{"formula": "Y2MgAu4Si3", "sg": "P-4m2", "xc": "r2SCAN", "energy above the ground-state hull [meV per atom]": 52, "E_coh [eV/atom]": 4.42, "electronic density of states at the Fermi level N(E_F) [per eV per atom]": 0.29, "Sommerfeld parameter γ from the bare DOS at E_F [mJ/(mol K²)]": 6.9, "crystallographic density D_x [g/cm3]": 9.39, "SOC-corrected formation energy [eV/atom]": -0.691}
{"formula": "trigonal HfTa₃Mn₈", "sg": "P3m1, No. 156", "xc": "r2SCAN", "E_coh [eV/atom]": 4.75, "electronic density of states at the Fermi level N(E_F) [per eV per atom]": 0.66, "Sommerfeld parameter γ from the bare DOS at E_F [mJ/(mol K²)]": 18.7, "crystallographic density D_x [g/cm3]": 11.04, "SOC-corrected formation energy [eV/atom]": -0.088}
{"formula": "tetragonal Mg₂Ga₄Ge", "sg": "I4/mmm, No. 139", "xc": "r2SCAN", "energy above the ground-state hull [meV per atom]": 56, "E_coh [eV/atom]": 2.76, "electronic density of states at the Fermi level N(E_F) [per eV per atom]": 0.22, "Sommerfeld parameter γ from the bare DOS at E_F [mJ/(mol K²)]": 3.57, "crystallographic density D_x [g/cm3]": 5.04}
{"formula": "rhombohedral Cu₃MgFe₂O₈", "sg": "R-3m, No. 166", "xc": "r2SCAN+U", "energy above the ground-state hull [meV per atom]": 60, "electronic density of states at the Fermi level N(E_F) [per eV per atom]": 0.24, "Sommerfeld parameter γ from the bare DOS at E_F [mJ/(mol K²)]": 8.0, "crystallographic density D_x [g/cm3]": 5.29}
{"formula": "trigonal Mg₂SnPBr₃", "sg": "P-3m1, No. 164", "xc": "PET-MAD, harmonic, at constant volume, on a structure that the potential relaxed and DFT didn't", "constant-volume heat capacity C_V at 298 K (MLIP, harmonic approximation) [J/(mol K)]": 165.2}
{"formula": "trigonal NbWSe₂Te₂", "sg": "P3m1, No. 156", "xc": "PBEsol+DMFT", "electronic heat capacity coefficient [mJ/(mol K²)]": 11.358}
{"formula": "triclinic SrCo₂(AsO₄)₂", "sg": "P-1, No. 2", "xc": "r2SCAN+U", "S_vib(50 K) [J/(mol K)]": 22, "S_vib(100 K) [J/(mol K)]": 75, "S_vib(200 K) [J/(mol K)]": 185, "S_vib(298 K) [J/(mol K)]": 273, "S_vib(600 K) [J/(mol K)]": 464, "S_vib(1000 K) [J/(mol K)]": 620}
{"formula": "HoAu", "sg": "Pm-3m", "xc": "r2SCAN", "remark": "4f levels left out", "energy above the ground-state hull [meV per atom]": 36, "electronic density of states at the Fermi level N(E_F) [per eV per atom]": 0.46, "Sommerfeld parameter γ from the bare DOS at E_F [mJ/(mol K²)]": 2.18, "crystallographic density D_x [g/cm3]": 13.4, "SOC-corrected formation energy [eV/atom]": -0.963}
{"formula": "tetragonal MgCdSe₂", "sg": "I-42d, No. 122", "xc": "r2SCAN", "minimum optical phonon frequency ω_min at the Γ point (imaginary modes negative) [cm^-1]": 53.46, "directionally averaged linear coefficient of thermal expansion (CTE) at 300 K [10⁻⁶/K]": 4.410, "mode-averaged Grüneisen parameter at T = 300 K": 0.473, "molar heat capacity at constant pressure and 300 K [J/(mol K)]": 94.16, "298.15 K entropy [J/(mol K)]": 150.60}
{"formula": "cubic InN", "sg": "F-43m, No. 216", "xc": "r2SCAN", "C_V at 50 K [J/(mol K)]": 9.2, "C_V at 100 K [J/(mol K)]": 18.8, "C_V at 200 K [J/(mol K)]": 31.2, "C_V at 298 K [J/(mol K)]": 38.8, "C_V at 600 K [J/(mol K)]": 46.6, "C_V at 1000 K [J/(mol K)]": 48.6, "observed": "InN (wurtzite, P63mc): heat capacity 41.87 J/(mol K) (300 K)"}
{"formula": "orthorhombic Sc₇Si₂Te₂", "sg": "Imm2, No. 44", "xc": "PBEsol, quasi-harmonic to first order, at constant pressure, with the electrons' part, if any", "PBEsol specific heat at constant pressure at 300 K [J/(mol K)]": 267}
{"formula": "cubic TiRuNiAl", "sg": "F-43m, No. 216", "xc": "PET-OMAD-S (machine-learned potential)", "minimum optical phonon frequency ω_min at the Γ point (imaginary modes negative) [cm^-1]": 191.7, "directionally averaged linear coefficient of thermal expansion (CTE) at 300 K [10⁻⁶/K]": 9.530, "mode-averaged Grüneisen parameter at T = 300 K": 1.876, "molar heat capacity at constant pressure and 300 K [J/(mol K)]": 92.00, "298.15 K entropy [J/(mol K)]": 108.44}
{"formula": "wurtzite GaP", "sg": "P63mc", "xc": "PET-OMAD-S (machine-learned potential)", "minimum optical phonon frequency ω_min at the Γ point (imaginary modes negative) [cm^-1]": 70.45, "directionally averaged linear coefficient of thermal expansion (CTE) at 300 K [10⁻⁶/K]": 6.141, "in-plane (⊥ c) coefficient of linear thermal expansion at 300 K [10⁻⁶/K]": 6.087, "linear thermal expansivity along c at 300 K [10⁻⁶/K]": 6.249, "mode-averaged Grüneisen parameter at T = 300 K": 0.788, "molar heat capacity at constant pressure and 300 K [J/(mol K)]": 44.14, "observed": "GaP (F-43m): Grüneisen parameter 0.76 (high-temperature value, thermal expansion), heat capacity 44.2 J/(mol K) (300 K); GaP (zincblende, F-43m): linear thermal expansion coefficient 5.3 10⁻⁶/K (300 K)"}
{"formula": "hexagonal Mg₅Au₄", "sg": "P6₃/mcm, No. 193", "xc": "r2SCAN", "energy above the ground-state hull [meV per atom]": 40, "E_coh [eV/atom]": 3.01, "electronic density of states at the Fermi level N(E_F) [per eV per atom]": 0.26, "Sommerfeld parameter γ from the bare DOS at E_F [mJ/(mol K²)]": 5.40, "crystallographic density D_x [g/cm3]": 9.21, "SOC-corrected formation energy [eV/atom]": -0.548}
{"formula": "Ba3WO6", "sg": "P-1", "xc": "r2SCAN", "C_V at 50 K [J/(mol K)]": 65, "C_V at 100 K [J/(mol K)]": 120, "C_V at 200 K [J/(mol K)]": 180, "C_V at 298 K [J/(mol K)]": 208, "C_V at 600 K [J/(mol K)]": 237, "C_V at 1000 K [J/(mol K)]": 245}
{"formula": "orthorhombic Mg₃RhZn", "sg": "Pmmn, No. 59", "xc": "r2SCAN", "energy above the ground-state hull [meV per atom]": 75, "E_coh [eV/atom]": 2.69, "electronic density of states at the Fermi level N(E_F) [per eV per atom]": 0.39, "Sommerfeld parameter γ from the bare DOS at E_F [mJ/(mol K²)]": 4.65, "crystallographic density D_x [g/cm3]": 4.43}